DFT results

1. C5H5Cl3Ti (P21/m): optB88-vdW calculated lowest direct bandgap 2.496 eV
2. C34H16 (P21/c), (001) biaxial strain, ε = -0.75%: rVV10 calculated lowest direct bandgap 1.405 eV
3. gamma-tellurium dioxide: revPBE0 calculated lowest direct bandgap 5.232 eV [experimental value: TeO2 (alpha-TeO2 (paratellurite), P41212): smallest direct gap = 3.79 eV (powder, diffuse reflectance spectroscopy)]